## PbFeGe3O7(OH)2·H2O (P21/m)
HSE results
calculated band gap: 3.17 eV

## RbCuZrS₃ (Cmcm), structure from r2SCAN relaxation
LC-ωPBE results
calculated band gap: 6.11 eV
measured: band gap 1.44 eV (diffuse reflectance)